Simulation summary

We ran SevenNet-l3i5 (machine-learned potential) on BaFeGeO₆ in P312 and found that its VRH shear modulus G is 28.25 GPa, its E_Hill is 76.19 GPa, its elastic constant C11 is 143.0 GPa, its elastic constant C12 is 80.75 GPa, its elastic constant C13 is 59.00 GPa and its elastic constant C33 is 96.92 GPa. We ran r2SCAN+rVV10 on CsTlPu₂Cl₈ in P2/m and found that its volume is 33.9 Å3/atom. We ran r2SCAN+rVV10 shifted to the HSE06 gap on C₆H₄O₂NBr in P1̄ and found that its n (λ = 589 nm, E at 21° to b) is 1.55, its n (λ = 589 nm, E at 42° to a) is 2.00 and its RI at 589 nm (38° from the c axis) is 2.34. When ZnNpF₆ in Fm3̄m is calculated with r2SCAN+U, the local magnetic moment on Np is 2.58 μ_B. When amorphous 25.8La₂O₃–45.3HfO₂–28.9TiO₂ (mol%) is calculated with r2SCAN meta-GGA (remark: a learned potential made the glass), the static relative permittivity ε_r is 21.106. We ran r2SCAN meta-GGA on LaPtSbO6 in P312 and found that its average second-order on-site IFC of La atoms is 147 N/m, its average second-order on-site IFC of Pt atoms is 712 N/m, its average second-order on-site IFC of Sb atoms is 563 N/m and its average second-order on-site IFC of O atoms is 225 N/m. When Rb₂SrU₂O₇ in I4/mmm is calculated with r2SCAN+U, the DOS effective mass m_d* of the conduction band is 12 mₑ, the N_C (300 K) is 1.1e+21 cm⁻³, the E(next same-spin CB) − E(lowest CB) is 0.00 eV, the valence-band density-of-states effective mass is 37 mₑ, the effective DOS N_v (T = 300 K) is 5.7e+21 cm⁻³ and the energy separation to the next valence band of the same spin is 0.00 eV. We ran r2SCAN meta-GGA on Sc3RhC4 in C2/m and found that its lightness (L*) is 73, its CIELAB a* is -1, its color parameter b* is 5 and its C*_ab is 5. We ran HSE06 hybrid DFT on ordered Cs₀.₇₅Na₀.₂₅Te in Immm (under uniaxial strain of -0.8% in the [001] direction) and found that its calculated band gap is 1.07 eV. When CaZrFe₄Si₄ in P4/mmm is calculated with r2SCAN meta-GGA, the average Ca Bader charge is 1.32 e, the average Zr Bader charge is 1.64 e, the average Fe Bader charge is 0.04 e and the average Si Bader charge is -0.78 e. When La3RhPd2In2Sn in Amm2 is calculated with r2SCAN meta-GGA, the bulk modulus K is 85 GPa. When L12 CrPt3 in Pm-3m is calculated with DFT-LDA, the DOS near E_F (about ±0.4 eV) is 1.061 states/eV per atom, the spin polarization ratio near the Fermi energy is 59.51 %, the highest spin moment of any atom is 2.390 μ_B, the MCA energy (positive for easy-axis anisotropy) is 0.000 meV atom⁻¹, the magnetocrystalline anisotropy energy density (positive for an easy axis) is 0.000 MJ/m³ and the element-resolved orbital moment for the most magnetic element is 0.148 μ_B. Experimentally, it has an ordered moment of 2.88 μB (for Cr, polarized neutron diffraction). We ran r2SCAN shifted to the HSE06 gap on Na₃Cu₂IrO₆ in C2/m and found that its refractive index n_a at 589 nm is 0.53, its index of refraction along b at a wavelength of 589 nm is 0.58 and its n(589 nm, E ⊥ ab) is 2.04. When NbRh in P4/mmm ([100], [001] shear strain component = +1.2%) is calculated with CHGNet 0.3.0 (machine-learned potential), the lowest zone-center optical phonon frequency (negative if imaginary) is 55.55 cm^-1. We ran WC on HfTi₂C in Cmmm and found that its DOS near E_F (about ±0.2 eV) is 0.810 states/eV per atom and its Fermi-surface average of v_F is 2.807 10⁵ m/s. We ran r2SCAN meta-GGA on AgCuCdSiTe4 in I-4 and found that its bulk modulus K is 48 GPa. We ran r2SCAN meta-GGA on VCrIr3 in P-1 and found that its absolute local spin moment on Cr including SOC is 2.35 μ_B. We ran r2SCAN meta-GGA on NbSb₃O₈ in Pc and found that its DOS effective mass m_d* of the conduction band is 0.74 mₑ, its N_C (300 K) is 1.6e+19 cm⁻³, its E_CB2 − E_CB1 is 0.31 eV, its effective mass (holes) is 3.9 mₑ, its valence-band density-of-states effective mass is 6.4 mₑ and its effective DOS N_v (T = 300 K) is 4.1e+20 cm⁻³. We ran r2SCAN meta-GGA on Ba₃Al₂Ge₃ in Cmcm and found that its barium 5p occupation number per atom is 5.9, its centre of gravity of the occupied Ba 5p states with respect to the Fermi energy is -14.08 eV, its aluminum 3p occupation number per atom is 2.2, its centre of gravity of the occupied Al 3p states with respect to the Fermi energy is -3.78 eV, its germanium 4s occupation number per atom is 1.5 and its centre of gravity of the occupied Ge 4s states with respect to the Fermi energy is -8.16 eV. When Au(001) on a VN(110) substrate is calculated with r2SCAN+rVV10, the interfacial work of separation is 2.27 J m-2, the work of adhesion W_ad (at most 2γ_metal) is 2.27 J m-2 and the interfacial distance is 2.25 Å. When B2 CoFe in Pm-3m (+4.5% biaxial strain in the (110) plane) is calculated with DFT-LDA, the volume is 11.1 Å3/atom. Experimentally, unstrained CoFe (Pm-3m) has a volume of 11.66 Å³/atom (diffraction). We ran r2SCAN meta-GGA on YV6Sn2Ge4 in P6/mmm and found that its plasma frequency ω_p is 2.16 eV, its Fermi velocity v_F (rms) is 3.41 ×10⁵ m/s, its ρ·λ is 38.0 ×10⁻¹⁶ Ω m², its ħω_p,min is 2.12 eV, its ω_p,max is 2.23 eV and its resistivity scaling figure of merit ρλ for the best axis is 35.7 ×10⁻¹⁶ Ω m². When the (100) surface of TlSeS in C2 is calculated with r2SCAN+rVV10, the surface IP is 4.95 eV. We ran r2SCAN meta-GGA on Y₃Bi₂Se in P3̄m1 and found that its total magnetic moment per atom is 0.00 μB per atom. We ran r2SCAN meta-GGA on YCd₃ in Cmcm and found that its reflectance at 450 nm is 53 %, its reflectance at 550 nm is 58 %, its reflectance at 633 nm is 62 % and its reflectance at 650 nm is 63 %. We ran SevenNet-0 (machine-learned potential) on NbPt in P2/m ([001], [010] shear strain component = +3.38%) and found that its energy difference ΔE with respect to the unstrained lattice is 2.939 meV atom⁻¹ and its τ_shear is 1.676 GPa. We ran r2SCAN+rVV10 on LiMn3S4F2 in P-3m1 and found that its N(E_F) is 0.23 per eV per atom. When CH2ClI in Pna21 (+1% biaxial strain in the (001) plane, other dimensions held) is calculated with PBE0, the calculated minimum direct band gap is 5.411 eV. We ran HSE06 hybrid DFT on Na on Zn's site next to a vacancy of Zn in wurtzite ZnO in P63mc (remark: a level of Na_Zn may be missing) and found that its association energy (energy cost of separating the pair) for Fermi level in the middle of the gap is -0.21 eV and its association energy (energy cost of separating the pair) for Fermi level at the conduction band minimum is -0.77 eV. We ran HSE06 + SOC on SrSnSe₂ in Cm and found that its ratio of electrical conductivity to relaxation time at 300 K without doping is 9e-06 ×10¹⁸ per Ω m s, its ratio of electrical conductivity to relaxation time at 600 K without doping is 0.0094 ×10¹⁸ per Ω m s and its ratio of electrical conductivity to relaxation time at 900 K without doping is 0.13 ×10¹⁸ per Ω m s. When Zr_La in La(CN₂)Cl in P2₁/m (in equilibrium with the host's decomposition products) is calculated with r2SCAN with HSE06 band edges, the E_f(q = +1, E_F = E_VBM) is 0.44 eV, the E_f(q = 0, E_F = E_VBM) is 3.71 eV, the E_f(q = -1, E_F = E_VBM) is 7.20 eV, the E_f(q = -2, E_F = E_VBM) is 11.62 eV and the E_f(q = -3, E_F = E_VBM) is 14.96 eV. When RhZnIn in Cmcm is calculated with r2SCAN meta-GGA, the C_abs/V of a small sphere in water (400–700 nm) is 21 μm²/μm³ and the C_abs/V of a small sphere in water (700–1350 nm) is 6.4 μm²/μm³.